{"formula": "Sc5Zr5Ge6 (scandium zirconium germanide)", "sg": "No. 38", "xc": "r²SCAN", "Sc 3d electron count per atom (filled states)": 1.9, "centroid of the occupied Sc 3d PDOS (E_F = 0) [eV]": -1.86, "Zr 4d electron count per atom (filled states)": 3.0, "centroid of the occupied Zr 4d PDOS (E_F = 0) [eV]": -1.82, "Ge 4s electron count per atom (filled states)": 1.4, "centroid of the occupied Ge 4s PDOS (E_F = 0) [eV]": -8.88}
{"formula": "C6H24Ba2N2NiO24", "sg": "No. 2", "xc": "r²SCAN+U+rVV10", "ΔH_f [eV per atom]": -1.17}
{"formula": "Sr0.917Ca0.083Ta2O6", "sg": "Pnma", "case": "random alloy", "xc": "r²SCAN", "alloy mixing energy E_mix [meV atom⁻¹]": 1.4, "interaction parameter of mixing Ω_mix [eV per shared site]": 0.161, "ρ_calc [g/cm^3]": 7.62, "departure of the cell volume from Vegard's law (positive if larger) [%]": 0.0}
{"formula": "L12 YPt3", "sg": "No. 221", "xc": "rev-vdW-DF2", "cell volume per atom [Å³ per atom]": 17.3, "expt.": "volume 16.84 Å³/atom (diffraction)"}
{"formula": "PbGeSi", "sg": "No. 164", "case": "-2.4% biaxial strain in the (0001) plane", "xc": "PBEsol", "remark": "doubtful", "strain-induced change in total energy [meV atom⁻¹]": -1.997}
{"formula": "Y-Mg-Zn-Ga compound Y2MgZn4Ga3", "sg": "No. 115", "xc": "r²SCAN", "ħω_p [eV]": 4.70, "RMS Fermi velocity [×10⁵ m/s]": 7.13, "ρλ [×10⁻¹⁶ Ω m²]": 17.5, "smallest principal plasma frequency [eV]": 4.07, "largest principal value of ω_p [eV]": 4.98, "product of resistivity and electron mean free path along the most favourable axis [×10⁻¹⁶ Ω m²]": 15.9}
{"formula": "Ni24Ir5", "sg": "I-43m", "xc": "r²SCAN", "spontaneous magnetization [T]": 0.83, "P(E_F) [%]": -66}
{"formula": "Pt3RhSe8 (platinum rhodium selenide)", "sg": "No. 166", "xc": "r²SCAN+rVV10", "EFG V_zz (Rh) [×10²¹ V/m²]": 4.47, "asymmetry parameter η of the Rh EFG tensor": 0.00}
{"formula": "Mg4ZnO5", "sg": "I4/m", "xc": "r²SCAN", "ρ_calc [g/cm^3]": 4.31, "formation energy ΔE_cp relative to the most competing phases [meV atom⁻¹]": 17, "cohesive energy [eV per atom]": 4.94}
{"formula": "Ti2Mo2C3N", "sg": "No. 65", "xc": "HSE06", "cell volume per atom [Å³ per atom]": 10.0}
{"formula": "AgHg6F12 (silver mercury fluoride)", "sg": "No. 148", "xc": "r²SCAN", "EFG V_zz (Ag) [×10²¹ V/m²]": 8.50, "asymmetry parameter η of the Ag EFG tensor": 0.00}
{"formula": "CoIn8", "sg": "P-62m", "case": "+1.5% biaxial strain in the (0001) plane", "xc": "rSCAN", "average DOS within approximately ±0.2 eV of the Fermi level [states/eV per atom]": 0.418}
{"formula": "CuAu-ordered In0.5Ga0.5P", "xc": "r²SCAN", "slope of ω(P) for the highest-energy phonon [cm-1/GPa]": 5.5, "Gruneisen parameter of the highest phonon mode": 1.22, "minimum mode Grüneisen parameter for frequencies at or above 50 cm-1": -1.0, "bulk modulus [GPa]": 77}
{"formula": "UTeS", "sg": "Pnma", "xc": "HSE06", "calculated E_gap [eV]": 0.43}
{"formula": "HfPt2Cu", "sg": "I4/mmm", "xc": "r²SCAN", "cell volume per atom [Å³ per atom]": 15.4}
{"formula": "wurtzite CdO", "xc": "r²SCAN", "electron effective mass in the ab plane [m0]": 0.067, "effective electron mass in the c direction [m0]": 0.10, "expt.": "CdO (Fm-3m): electron mass 0.2 m_e (300 K), electron mass 0.14 m_e"}